Within GGA-PBEsol, Li2LuBiTe4 [P2/m] (remark: without LO-TO splitting) is found to have a highest zone-center phonon of 218 cm-1. ZrGe₄SiN₈ [I-4] was studied in PET-OMat-S (machine-learned potential) (remark: without LO-TO splitting), where its highest zone-center phonon equals 841 cm-1. ordered Li₂Sr₀.₅Ca₀.₅SiO₄ [Pbcm] was studied in r²SCAN (remark: without LO-TO splitting), where its highest zone-center phonon equals 976 cm-1. TaRhGe [F-43m] was studied in r²SCAN (remark: without LO-TO splitting), where its highest zone-center phonon equals 240 cm-1. Within r²SCAN, Mn₂SiS₄ olivine (remark: without LO-TO splitting) is found to have a highest zone-center phonon of 546 cm-1. Within PET-OMAD-S (machine-learned potential), 2H-SiC [P63mc] (remark: without LO-TO splitting) is found to have a highest zone-center phonon of 841 cm-1. When SiC (3-layer polytype, F-43m) is measured, the highest zone-centre phonon is 795 cm⁻¹ (Raman). CsScSe₂O₆ [Pnma] was studied in r²SCAN (remark: without LO-TO splitting), where its highest zone-center phonon equals 886 cm-1. CdPb₄Se₅ [R-3m] was studied in GFN1-xTB (tight binding) (remark: without LO-TO splitting), where its highest zone-center phonon equals 190 cm-1. SnAl₂Te [I-42d] was studied in r²SCAN+D3(BJ) (remark: without LO-TO splitting), where its highest zone-center phonon equals 346 cm-1. UPd₃K₂S₆ [Fmmm] was studied in PBEsol+U (remark: without LO-TO splitting), where its highest zone-center phonon equals 348 cm-1. Sc2Te [P63mc] was studied in r²SCAN (remark: without LO-TO splitting), where its highest zone-center phonon equals 242 cm-1. Within PET-MAD-S 1.6 (machine-learned potential), ZrCuPdAl [F-43m] (remark: without LO-TO splitting) is found to have a highest zone-center phonon of 263 cm-1. Within r²SCAN, CaInScSe₃ [Cmcm] (remark: without LO-TO splitting) is found to have a highest zone-center phonon of 285 cm-1. ordered Mg₀.₂₅Cd₀.₂₅Zn₀.₅Te [P3m1] was studied in GGA-PBEsol (remark: without LO-TO splitting), where its highest zone-center phonon equals 273 cm-1. ordered In₀.₂₅Ga₀.₅Al₀.₂₅As [I-42m] was studied in SevenNet-0 (machine-learned potential) (remark: without LO-TO splitting), where its highest zone-center phonon equals 300 cm-1. Within r²SCAN, skutterudite Fe₄LaAs₁₂ (remark: has imaginary modes; without LO-TO splitting) is found to have a highest zone-center phonon of 304 cm-1. Within SevenNet-l3i5 (machine-learned potential), ZrMo₄N₄ [I4/m] (remark: without LO-TO splitting) is found to have a highest zone-center phonon of 608 cm-1. Within LDA, KCsAsH [P3m1] (remark: doubtful: it relaxed to a cell whose proportions differ from the given one's by over 8%; without LO-TO splitting) is found to have a highest zone-center phonon of 1818 cm-1. Within LDA, PbHgCuAgTe₄ [I-4] (remark: without LO-TO splitting) is found to have a highest zone-center phonon of 186 cm-1. Within r²SCAN, InGaSb2 [R3m] (remark: without LO-TO splitting) is found to have a highest zone-center phonon of 214 cm-1. Within r²SCAN, GaCo₂V₂Sb [I-42d] (remark: without LO-TO splitting) is found to have a highest zone-center phonon of 305 cm-1. GaIn₅Se₃S₃ [P3m1] was studied in r²SCAN+D3(BJ) (remark: without LO-TO splitting), where its highest zone-center phonon equals 288 cm-1. Sn₂Zr₃S₅Se₅ [P3m1] was studied in rVV10 (remark: without LO-TO splitting), where its highest zone-center phonon equals 312 cm-1. Within HISS, SrMgAu2Sn [I-4m2] (remark: without LO-TO splitting) is found to have a highest zone-center phonon of 217 cm-1.